Q: What does r²SCAN give for AlLaNi3Zn (P2/m, no. 10)?
A: The ħω_p is 4.30 eV, the √⟨v_F²⟩ is 4.16 ×10⁵ m/s, the λ × ρ0 is 11.8 ×10⁻¹⁶ Ω m², the smallest principal plasma frequency is 4.11 eV, the largest principal plasma frequency is 4.41 eV and the resistivity–mean free path product along the best axis is 11.1 ×10⁻¹⁶ Ω m².

Q: What does MACE-MPA-0 (machine-learned potential) give for the (100) Co7V3 surface (C2/m, no. 12) (d_slab = 12.4 Å)?
A: The specific surface energy is 2.66 J m-2.

Task: estimate the r²SCAN result for Ag2SbSe4Y (P2/m, no. 10).
Answer: electron effective mass me* along the b direction 0.15 m_e, electron effective mass along c 0.26 m_e and effective electron mass along a* 0.41 m_e

Task: estimate the r²SCAN result for CaPdPtGe2 (P4/nmm).
Answer: mean Bader charge on calcium atoms 1.45 e, mean Bader charge on palladium atoms -0.59 e, mean Bader charge on platinum atoms -1.30 e and mean Bader charge on germanium atoms 0.22 e

Q: What does r²SCAN give for Cu2C5NH4SBr (Pc, no. 7)?
A: The formation energy relative to the convex hull is 233 meV/atom, the atomisation energy per atom is 4.65 eV/atom and the mass per unit volume is 2.90 g/cc.

Q: What does r²SCAN give for AmCu2O10P2 (C2/m, no. 12)?
A: The average electron effective mass is 19.00 m_e.

Q: What does r²SCAN give for Ag4Pd2Ti (C2/m, no. 12) (+1% [010] uniaxial strain, lateral dimensions fixed)?
A: The average nearest-neighbor distance is 2.727 Å, the shortest center-to-vertex distance in the Pd coordination polyhedron is 2.662 Å and the maximum first-shell Pd–neighbour separation r_max is 3.140 Å.

Task: estimate the r2SCAN with spin–orbit coupling result for electrons as charge carriers in AsGaOSr (P63mc, no. 186).
Answer: (PF/τ)_max (300 K, abs(S) ≥ 100 μV/K) 7.3 ×10¹⁰ W/(m K² s), (PF/τ)_max (600 K, abs(S) ≥ 100 μV/K) 18 ×10¹⁰ W/(m K² s) and (PF/τ)_max (900 K, abs(S) ≥ 100 μV/K) 82 ×10¹⁰ W/(m K² s)

Q: What does r2SCAN+rVV10 give for Ag15Pd (P-6m2, no. 187)?
A: The calculated band-gap energy is 0.00 eV.

Q: What does r2SCAN+rVV10 give for the Ru2Si(010)/ZrCoBi(110) interface (remark: this method failed a lab check: work of separation)?
A: The work of separation is 3.48 J m-2.

Task: estimate the r²SCAN result for CaLiPb (I4/mmm, no. 139).
Answer: cell volume per atom 27.1 Å^3/atom
In experiments on CaLiPb (P-6m2), the volume is 25.73 Å³/atom (293 K, diffraction).

Q: What does r²SCAN give for CeNi2Si2 (I4/mmm, no. 139)?
A: The magnetic moment per atom is 0.10 Bohr magnetons per atom.

Q: What does r2SCAN with spin–orbit coupling give for Fe3Ir2Ni (Cmmm, no. 65)?
A: The anisotropy constant K is 0.48 MJ/m³ and the E_MAE is 0.076 meV per magnetic atom.

Q: What does r2SCAN+rVV10 and r2SCAN give for bulk Janus 2H-MoSSe?
A: The frequency of the most intense IR-active phonon is 353 cm^-1, the intensity of the strongest IR band is 44.2 km/mol, the IR intensity summed over all modes is 69.4 km/mol and the maximum polar LO phonon wavenumber is 442 cm^-1.

Task: estimate the r²SCAN result for BaNi5Sb3 (Cmcm).
Answer: cell volume per atom 18.3 Å^3/atom

Task: estimate the r2SCAN with HSE06 band edges result for N on O's site in LiGaW2O8 (P2/c) (site 4g at 0.39 0.12 0.91) (remark: further charges may be stable).
Answer: (2+/3+) thermodynamic transition level above the valence band edge 1.26 eV, (2+/3+) thermodynamic transition level below the conduction band edge 3.43 eV, (0/2+) thermodynamic transition level above the valence band edge 1.67 eV, (0/2+) thermodynamic transition level below the conduction band edge 3.01 eV, acceptor ionization energy (1−/0) 2.01 eV and (1−/0) thermodynamic transition level below the conduction band edge 2.67 eV